Computed values

formula	space group	case	theory	remark	result	expt.
amorphous silicon phosphorus oxide (P/(Si+P) = 0.24)	-	-	r²SCAN+rVV10	a learned potential made the glass	ρ 2.350 g cm⁻³; modulus of elasticity 65.097 GPa; mean coordination of the cations 4.036; mean bond length ⟨d⟩ 1.603 Å; energy of formation ΔEf -2.784 eV/atom	-
tetragonal P₂S₆Ti	P4₂/m, tetragonal	-	DFT-r2SCAN	-	energy separation ΔE to the next valence band 0.00 eV	-
orthorhombic ordered Ba₀.₅Sr₀.₅CuSn₂	Amm2, orthorhombic	-	DFT-r2SCAN	-	n(Ba 5p) per atom summed over filled states 6.0; barium 5p band centre (filled states only, Fermi level at zero) -13.59 eV; n(Cu 3d) per atom summed over filled states 9.8; copper 3d band centre (filled states only, Fermi level at zero) -3.17 eV; n(Sn 5s) per atom summed over filled states 1.6; tin 5s band centre (filled states only, Fermi level at zero) -7.30 eV	-
Bi2Ge3O9	P63/m	As substituting for Bi, 1 in 4	HISS	-	calculated largest spacing between adjacent energy levels near the Fermi level 5.507 eV; calculated E_LUMO − E_HOMO 5.507 eV	-
rhombohedral C₂HfTa	R3̄m, rhombohedral	-	DFT-r2SCAN	-	DOS at EF with SOC 0.27 per eV per atom; cohesion energy calculated with SO coupling 8.12 eV/atom	-
HgI2Cl	P1	-	r²SCAN+rVV10	-	calculated lowest direct energy gap with spin–orbit effects 1.90 eV	-
cubic LaMg₃(100)/tetragonal SrWO₄(001)	-	-	r²SCAN+rVV10 with HSE06 band edges	this method failed a lab check: a barrier's change between two metals on one substrate	n-type Schottky barrier height 1.20 eV; p-type Schottky barrier height 4.75 eV	-
tetragonal Cu₂GaNi₉	P4/mmm, tetragonal	-	DFT-r2SCAN	-	saturation magnetic polarisation Js 0.41 T; spin polarization at the Fermi level -47 %	-
L10 FeNi	P4/mmm, tetragonal	-	EAM (force field)	-	mean atomic volume 11.3 Å³ per atom	volume 11.49 Å³/atom (diffraction)
IrAgZn2	P4/mmm	-	DFT-r2SCAN	-	DOS at EF with SOC 0.28 per eV per atom	-
monoclinic Ga₂La₈Ru	C2/m, monoclinic	-	DFT-r2SCAN	-	electric field gradient Vzz at Ru 8.84 ×10²¹ V/m²; asymmetry parameter of the electric field gradient at Ru 0.31; size of the Ru NMR quadrupolar coupling CQ 98.4 MHz; highest nuclear quadrupole resonance frequency of ruthenium 29.0 MHz; electric field gradient Vzz at Ga -3.72 ×10²¹ V/m²; asymmetry parameter of the electric field gradient at Ga 0.58	-
Cr2GaC	R3m	(11-20) surface, 4.2 Å film	PBEsol+DMFT	-	largest long-lived d-shell local moment in the paramagnetic state 1.749 μ_B; max. d-shell μ_inst 2.529 μ_B	-
SrMo6S8	R-3	(10-11) surface, ending in Sr over S	DFT-r2SCAN	-	work function Φ 2.57 eV	-
MoRh6Sn	P4/mmm	Bi substituting for Sn, 1 in 4	DFT-PBEsol	-	density of electronic states g(E) within roughly 0.4 eV on either side of the Fermi level 0.703 states/eV per atom	-
tetragonal HfN₂Zn	I4̄2d, tetragonal	non-spin-polarized	DFT-r2SCAN	-	formation energy -1.09 eV/atom	-
orthorhombic ordered Hf₀.₅Zr₀.₅B₂	Pmmm, orthorhombic	-	DFT-r2SCAN	-	real part of the dielectric function at 633 nm 3.1; imaginary dielectric function ε2(633 nm) 22	-
CsRb2VSe4	I-42m	-	r²SCAN+rVV10 shifted to the HSE06 gap	-	calculated energy difference ΔE (absorption onset minus band gap) 0.04 eV; photon energy at which the direct absorption coefficient reaches 10 μm⁻¹ 2.52 eV; direct absorption coefficient at 589 nm 0.00 per μm; theoretical maximum power conversion efficiency of a 0.5 μm thick solar cell from direct absorption 19.2 %	-
orthorhombic Cl₆CoTl₃	Cmc2₁, orthorhombic	-	r²SCAN+U+rVV10	-	formation energy -0.97 eV/atom	-
orthorhombic AgBa₂GaSe₅	Cmc2₁, orthorhombic	-	r²SCAN+rVV10	-	mean Bader charge on silver atoms 0.29 e; mean Bader charge on barium atoms 1.44 e; mean Bader charge on gallium atoms 1.02 e; mean Bader charge on selenium atoms -0.84 e	-
hexagonal Ag₂In₃La₃Rh	P6̄2m, hexagonal	-	DFT-r2SCAN	-	Bader volume averaged over La sites 24.2 Å3; Bader volume averaged over Rh sites 23.5 Å3; Bader volume averaged over Ag sites 27.3 Å3; Bader volume averaged over In sites 25.2 Å3	-
rutile O₂Sn	P4₂/mnm, tetragonal	-3% uniaxial deformation along [001]	rigid-ion Morse (force field)	-	mean atomic volume 11.8 Å³ per atom	unstrained O2Sn (P42/mnm): volume 11.91 Å³/atom (diffraction)
cubic Ba₂MgMoO₆	Fm3̄m, cubic	N substituting for O (N_O), under the most favorable growth conditions for the defect	r²SCAN with HSE06 band edges	further charges may be stable	defect formation energy ΔHD,q (q = +1, EF = EV) 0.82 eV; defect formation energy ΔHD,q (q = 0, EF = EV) 2.30 eV; defect formation energy ΔHD,q (q = -1, EF = EV) 3.77 eV	-
CoF3	C2/c	-	r²SCAN+U	-	valence-band hole effective mass at an angle of 16° to the reciprocal axis a* 3.6 m_0; effective hole mass parallel to b 14 m_0; effective mass of holes at 16° to the c-axis 17 m_0	-
orthorhombic BaClNO₃	Pnma, orthorhombic	Cl antisite on the O site (Cl_O), crystallographic site 8d, x/a = 0.07, y/b = 0.55, z/c = 0.35	DD-RSH-CAM	further charges may be stable	charge-state transition level (0/+1) referenced to the VBM 2.74 eV; charge-state transition level (0/+1) under the CBM 4.33 eV; charge-state transition level (-1/0) referenced to the VBM 3.37 eV; charge-state transition level (-1/0) under the CBM 3.70 eV	-
cubic GaGePd	F4̄3m, cubic	-	DFT-r2SCAN	-	density of states at the Fermi energy 0.30 per eV per atom	-
tetragonal Al₂Ba₂H₁₁Na	I4/mmm, tetragonal	-	DFT-HSE06	-	calculated smallest direct gap 3.51 eV; calculated band gap with SOC 3.51 eV	-
tetragonal NbNi₄Ti₅	P4/mmm, tetragonal	-	DFT-r2SCAN	-	density of states at the Fermi energy 0.88 per eV per atom	-
(001)-oriented triclinic CuF₁₂Sb₂ surface	P1̄, triclinic	F-terminated, with F and SbF beneath	r²SCAN+rVV10	-	work of cleavage 18.9 meV/Å^2; half the trace of the surface stress tensor (tensile positive) 0.0 N/m	-
monoclinic GePd₅	C2/m, monoclinic	-	DFT-r2SCAN	-	unscreened plasma energy of the conduction electrons 3.63 eV; minimum unscreened plasma energy over polarizations 3.41 eV; LSPR quality factor −ε′/ε″ (λ = 633 nm) 0.52; absorptance averaged over the solar spectrum in the opaque limit 34 %; T_lum (film thickness 10 nm) 24 %; spectral width of the indefinite-permittivity range 0.00 eV	-
monoclinic Ca₄Nb₂O₉	P2₁/c, monoclinic	vacant O site (Va_O), 4e site at (0.15, 0.67, 0.6), most favorable growth conditions for the defect	r²SCAN with HSE06 band edges	further charges may be stable; By its imaginary polar vibration the perfect crystal would distort at 0 K, and these numbers are for the undistorted form	defect formation energy ΔHD,q (q = +2, EF = EV) -6.14 eV; defect formation energy ΔHD,q (q = +1, EF = EV) -2.35 eV	-
monoclinic ordered LaBr₀.₅Cl₂.₅	Pm, monoclinic	-	r²SCAN+rVV10 shifted to the HSE06 gap	-	photon energy at which the direct absorption coefficient reaches 1 μm⁻¹ 5.51 eV; calculated energy difference ΔE (absorption onset minus band gap) 0.08 eV; photon energy at which the direct absorption coefficient reaches 10 μm⁻¹ 5.61 eV; direct absorption coefficient at 589 nm 0.00 per μm; theoretical maximum power conversion efficiency of a 0.5 μm thick solar cell from direct absorption 0.0 %	-
(112̄0)-oriented trigonal CuGaTe₂ surface	P3m1, trigonal	thickness t = 8.5 Å	DFT-r2SCAN	-	surface ionization energy 4.76 eV	-